With r²SCAN, we obtain for Al2As2Cs2O9 (P-1) an effective mass of holes in a direction inclined at 21° to [1−10] of 8.5 m0, a m*h (∥ [110]) of 13 m0 and an effective hole mass along the ab-plane normal of 28 m0.
Calculations on F8HgSrZn2 (I-4) with r²SCAN yield an ab-plane hole mass of 4.0 m0 and a hole eff. mass (c direction) of 8.8 m0.
With r²SCAN, we obtain for K3O6PuSr2 (C2/m) a mh* (∥ b) of 6.9 m0 and a hole effective mass at 7° from the a axis of 19 m0.
Calculations on Ca2WMoO6 (C2/m) with r2SCAN+U yield a mh* (∥ b) of 1.4 m0, an effective mass of holes at 5° to the c-axis of 3.8 m0 and a hole effective mass at 5° from the normal to the bc plane of 20 m0.
With r2SCAN+U+rVV10, we obtain for Cl5MnPbTl (C2/c) an effective mass of holes at 7° to the c-axis of 1.8 m0, a hole effective mass at 7° from the normal to the bc plane of 8.0 m0 and a mh* (∥ b) of 8.8 m0.
Calculations on K3LaO7Si2 (P63/mmc) with r²SCAN yield an ab-plane hole mass of 1.8 m0.
With r²SCAN, we obtain for samarium iodate (P21/c) an effective mass of holes at 4° to the c-axis of 2.2 m0, a mh* (∥ b) of 7.2 m0 and a hole effective mass at 4° from the normal to the bc plane of 7.4 m0.
With r²SCAN, we obtain for Ho2Be2SiO7 (P-421m) an ab-plane hole mass of 6.8 m0 and a hole eff. mass (c direction) of 6.1 m0.
With r²SCAN, we obtain for O8P2PuRa (C2/c) a valence-band hole effective mass at an angle of 3° to the reciprocal axis c* of 17 m0 and a mh* (∥ b) of 21 m0.
With r2SCAN+rVV10, we obtain for Cs3NpS8Sm3 (R-3m) an ab-plane hole mass of 5.4 m0 and a hole eff. mass (c direction) of 29 m0.
With r²SCAN, we obtain for CaPbMgO4 (Imma) a hole eff. mass (c direction) of 1.8 m0, a mh* (∥ b) of 3.4 m0 and a mh* along a of 4.9 m0.
Calculations on Ca3MgMnO6 (R-3c) with r2SCAN+U yield an ab-plane hole mass of 5.0 m0 and a hole eff. mass (c direction) of 6.9 m0.
With r²SCAN, we obtain for Rb2Ge4O7 (P-3m1) an ab-plane hole mass of 4.3 m0 and a hole eff. mass (c direction) of 2.6 m0.
Calculations on Ca2LaPaSe6 (R3) with r2SCAN+rVV10 yield an ab-plane hole mass of 3.5 m0 and a hole eff. mass (c direction) of 3.2 m0.
Calculations on InSe2Ta4Te6 (Imm2) with r2SCAN+rVV10 yield a mh* (∥ b) of 1.9 m0, a hole eff. mass (c direction) of 3.9 m0 and a mh* along a of 32 m0.
With r2SCAN+U+rVV10, we obtain for Fe(CO3)(O2) (P1) an effective mass of holes in a direction inclined at 9° to [101] of 6.3 m0, an effective mass of holes in a direction inclined at 15° to [1−1−1] of 18 m0 and an effective mass of holes in a direction inclined at 13° to [11−1] of 35 m0.
With r²SCAN, we obtain for Li3PaS4 (P2/c) a m*h (∥ [101]) of 1.0 m0, a mh* (∥ b) of 1.1 m0 and an effective mass of holes in a direction inclined at 3° to [10−1] of 9.6 m0.
With r2SCAN+rVV10, we obtain for GdOI (P4/nmm) an ab-plane hole mass of 0.57 m0 and a hole eff. mass (c direction) of 2.2 m0.
Calculations on BeCl2 (I41/acd) with r²SCAN yield an ab-plane hole mass of 6.3 m0 and a hole eff. mass (c direction) of 36 m0.
With r2SCAN+rVV10, we obtain for CaK2S4Sn (I-42m) an ab-plane hole mass of 1.3 m0 and a hole eff. mass (c direction) of 4.1 m0.
Calculations on cesium octahydrotriborate (Cmcm) with r²SCAN yield a hole eff. mass (c direction) of 1.7 m0, a mh* along a of 3.9 m0 and a mh* (∥ b) of 38 m0.
Calculations on Pb4STe3 (P4/mmm) with r2SCAN+rVV10 yield an ab-plane hole mass of 0.18 m0 and a hole eff. mass (c direction) of 0.22 m0.
Calculations on germanium monosulfide (P212121) with r²SCAN yield a hole eff. mass (c direction) of 0.73 m0, a mh* (∥ b) of 1.0 m0 and a mh* along a of 1.5 m0. Experiment gives GeS (orthorhombic layered, Pnma) a hole mass of 2.44 m_e (along c, 77 K, ARPES) and a hole mass of 1.59 m_e (along b, 77 K, ARPES).
With r2SCAN+rVV10, we obtain for Na2AgCdCl5 (Cmc21) a hole eff. mass (c direction) of 3.3 m0, a mh* along a of 13 m0 and a mh* (∥ b) of 14 m0.